According to r²SCAN+rVV10, KNp2S4 (P2/m, #10) has an energy above the convex hull of 54 meV atom⁻¹, a cohesive energy of 5.18 eV/atom, a density of states at the Fermi level of 0.19 per eV per atom, an unenhanced Sommerfeld coefficient γ of 3.22 mJ/(mol K²), a density of 5.05 g/cm³ and an energy of formation including the spin-orbit interaction of -1.859 eV/atom. According to r2SCAN, Rb8In11 (R-3c, #167) has an energy above the convex hull of 0.0 meV atom⁻¹, a cohesive energy of 1.97 eV/atom, a density of states at the Fermi level of 0.24 per eV per atom, an unenhanced Sommerfeld coefficient γ of 10.6 mJ/(mol K²) and a density of 3.98 g/cm³. At the r2SCAN level, CeMg2Si2-type BaPd2As2 shows a superconducting energy gap of 0.045 meV, a superconducting London penetration depth of 56 nm, a coherence length ξ of 2600 nm, a Sommerfeld constant γ including the electron-phonon factor (1 + λ) of 4.1 mJ/(K² mol of formula units), a total density of states at EF (spin up + spin down) of 0.24 per eV per atom and a plasma frequency of 4.2 eV. In experiments on it, the Sommerfeld coefficient is 4.79 mJ/(mol K²) (from 0.45 to 5 K, from the heat capacity, on a single crystal). According to PBEsol+DMFT, Ru3Ga (Fm-3m, #225) (using the Fe3Ga cell parameters) has an electronic heat capacity coefficient of 17.900 mJ/(mol K²). According to PBEsol+DMFT, TiW2N3 (P63mc) has an electronic heat capacity coefficient of 9.768 mJ/(mol K²). According to r2SCAN, Ra2PmPtO6 (Fm-3m) has an energy above the convex hull of 0.0 meV atom⁻¹, a density of states at the Fermi level of 0.57 per eV per atom, an unenhanced Sommerfeld coefficient γ of 13.4 mJ/(mol K²), a density of 9.37 g/cm³ and a net non-4f magnetic moment of 1 μB per formula unit. According to PBEsol+DMFT, Ti2GeAs3 (P-4m2) has an electronic heat capacity coefficient of 5.484 mJ/(mol K²). According to r2SCAN, CuAu2Ga2 (Cmc2_1, #36) has an energy above the convex hull of 49 meV atom⁻¹, a cohesive energy of 3.41 eV/atom, a density of states at the Fermi level of 0.24 per eV per atom, an unenhanced Sommerfeld coefficient γ of 2.75 mJ/(mol K²), a density of 12.35 g/cm³ and an energy of formation including the spin-orbit interaction of -0.145 eV/atom. According to PBEsol+DMFT, Ni5Ag (P4/mmm, #123) has an electronic heat capacity coefficient of 128.16 mJ/(mol K²). According to PBEsol+DMFT, NbCr3C4 (Pm-3m) (-3% biaxial strain in the (001) plane) has an electronic heat capacity coefficient of 28.008 mJ/(mol K²). At the r2SCAN level, Mg8Pd2Au (C2/m, #12) shows an energy above the convex hull of 28 meV atom⁻¹, a cohesive energy of 2.73 eV/atom, a density of states at the Fermi level of 0.35 per eV per atom, an unenhanced Sommerfeld coefficient γ of 9.0 mJ/(mol K²), a density of 4.80 g/cm³ and an energy of formation including the spin-orbit interaction of -0.431 eV/atom. At the r2SCAN level, ScFe3B2 (P6/mmm, #191) shows an energy above the convex hull of 158 meV atom⁻¹, a cohesive energy of 5.36 eV/atom, a density of states at the Fermi level of 0.41 per eV per atom, an unenhanced Sommerfeld coefficient γ of 5.76 mJ/(mol K²) and a density of 6.06 g/cm³. At the PBEsol+DMFT level, Mg2LiNi (P4/mmm, #123) shows an electronic heat capacity coefficient of 6.512 mJ/(mol K²). According to PBEsol+DMFT, Ti2TaGe (P4/mmm) has an electronic heat capacity coefficient of 8.800 mJ/(mol K²). At the r2SCAN level, Sr2Rh3IrGe4 (P-4m2, #115) shows an energy above the convex hull of 0.0 meV atom⁻¹, a cohesive energy of 5.08 eV/atom, a density of states at the Fermi level of 0.25 per eV per atom, an unenhanced Sommerfeld coefficient γ of 6.0 mJ/(mol K²), a density of 8.42 g/cm³ and an energy of formation including the spin-orbit interaction of -0.816 eV/atom. At the r2SCAN level, BaMgIrIn2 (P4/mmm, #123) shows an energy above the convex hull of 93 meV atom⁻¹, a cohesive energy of 3.59 eV/atom, a density of states at the Fermi level of 0.45 per eV per atom, an unenhanced Sommerfeld coefficient γ of 5.30 mJ/(mol K²), a density of 7.04 g/cm³ and an energy of formation including the spin-orbit interaction of -0.457 eV/atom. According to r2SCAN, ZrCuGeSb (P4/nmm, #129) has an energy above the convex hull of 41 meV atom⁻¹, a cohesive energy of 4.46 eV/atom, a density of states at the Fermi level of 0.15 per eV per atom, an unenhanced Sommerfeld coefficient γ of 1.36 mJ/(mol K²), a density of 7.71 g/cm³ and an energy of formation including the spin-orbit interaction of -0.456 eV/atom. According to r2SCAN, Sr2Pd3Zn4Al (P-4m2, #115) has an energy above the convex hull of 75 meV atom⁻¹, a cohesive energy of 3.04 eV/atom, a density of states at the Fermi level of 0.41 per eV per atom, an unenhanced Sommerfeld coefficient γ of 9.7 mJ/(mol K²) and a density of 6.56 g/cm³. According to PBEsol+DMFT, MnCo2Al3 (I4/mmm, #139) has an electronic heat capacity coefficient of 65.46 mJ/(mol K²). At the r2SCAN level, CoSn4 (P3121) shows an energy above the convex hull of 105 meV atom⁻¹, a cohesive energy of 3.45 eV/atom, a density of states at the Fermi level of 0.34 per eV per atom, an unenhanced Sommerfeld coefficient γ of 4.05 mJ/(mol K²), a density of 7.97 g/cm³ and an energy of formation including the spin-orbit interaction of 0.108 eV/atom. At the PBEsol+DMFT level, Co7Al2 (P-3m1, #164) shows an electronic heat capacity coefficient of 226.98 mJ/(mol K²). According to PBEsol+DMFT at 600 K with a fixed double counting, MgCoGa (Cmcm, #63) (double counting: fixed, bands: pbesol, kelvin: 600) has a minimum of the magnetic-ion character at the VBM and at the CBM (DMFT, 0 if gapless or if the gap is set by a wide band) of 0.00 % and an electronic heat capacity coefficient by DMFT of 21.81 mJ/(mol K²). According to r²SCAN+rVV10, SrMg2Bi2 (P-3m1) has a Cv (T = 50 K) of 55.0 J/(mol K), a Cv (T = 100 K) of 91.5 J/(mol K), a Cv (T = 200 K) of 114.0 J/(mol K), a Cv (T = 298 K) of 119.5 J/(mol K), a Cv (T = 600 K) of 123.5 J/(mol K) and a Cv (T = 1000 K) of 124.0 J/(mol K). At the r2SCAN level, La2Ag3Al5 (Ibam, #72) shows an energy above the convex hull of 5 meV atom⁻¹, a cohesive energy of 3.87 eV/atom, a density of states at the Fermi level of 0.46 per eV per atom, an unenhanced Sommerfeld coefficient γ of 10.8 mJ/(mol K²) and a density of 5.77 g/cm³. According to r2SCAN, Pr6Fe13Hg (I4/mcm, #140) has an energy above the convex hull of 34 meV atom⁻¹, a density of states at the Fermi level of 0.77 per eV per atom, an unenhanced Sommerfeld coefficient γ of 36.2 mJ/(mol K²), a density of 7.52 g/cm³, a net non-4f magnetic moment of 30.62 μB per formula unit and an energy of formation including the spin-orbit interaction of -0.031 eV/atom. At the r2SCAN level, SrMgRuGa2 (P4/mmm, #123) shows an energy above the convex hull of 30 meV atom⁻¹, a cohesive energy of 3.47 eV/atom, a density of states at the Fermi level of 0.28 per eV per atom, an unenhanced Sommerfeld coefficient γ of 3.25 mJ/(mol K²) and a density of 5.13 g/cm³. At the r2SCAN level, NiSn:Co (1 Co_Ni per 10 Ni sites) shows a volume change on formation from the elements of -10.9 %, a formation energy of -0.237 eV/atom and an energy above the convex hull of competing phases of 0.012 eV/atom. According to r²SCAN+rVV10, HgPtBr5 (C2/c, #15) has an energy above the convex hull of 24 meV atom⁻¹, a cohesive energy of 2.43 eV/atom, a density of states at the Fermi level of 0.06 per eV per atom, an unenhanced Sommerfeld coefficient γ of 1.05 mJ/(mol K²), a density of 6.70 g/cm³ and an energy of formation including the spin-orbit interaction of -0.384 eV/atom. According to r²SCAN+rVV10, Ca3La5Te8 (R-3m, #166) has an energy above the convex hull of 35 meV atom⁻¹, a cohesive energy of 4.83 eV/atom, a density of states at the Fermi level of 0.47 per eV per atom, an unenhanced Sommerfeld coefficient γ of 17.6 mJ/(mol K²), a density of 5.78 g/cm³ and an energy of formation including the spin-orbit interaction of -1.832 eV/atom. At the r2SCAN level, Sc3HfP4 (Cmmm, #65) shows an energy above the convex hull of 0.0 meV atom⁻¹, a cohesive energy of 5.65 eV/atom, a density of states at the Fermi level of 0.20 per eV per atom, an unenhanced Sommerfeld coefficient γ of 3.76 mJ/(mol K²), a density of 4.91 g/cm³ and an energy of formation including the spin-orbit interaction of -1.654 eV/atom. At the r2SCAN level, Mn4InC2As (P-6m2, #187) shows an energy above the convex hull of 126 meV atom⁻¹, a cohesive energy of 4.24 eV/atom, a density of states at the Fermi level of 0.16 per eV per atom, an unenhanced Sommerfeld coefficient γ of 2.96 mJ/(mol K²) and a density of 7.42 g/cm³. At the PBEsol+DMFT level, Ti2Cu3 (Cmcm) (+1.5% shear strain between [001] and [100]) shows an electronic heat capacity coefficient of 30.265 mJ/(mol K²).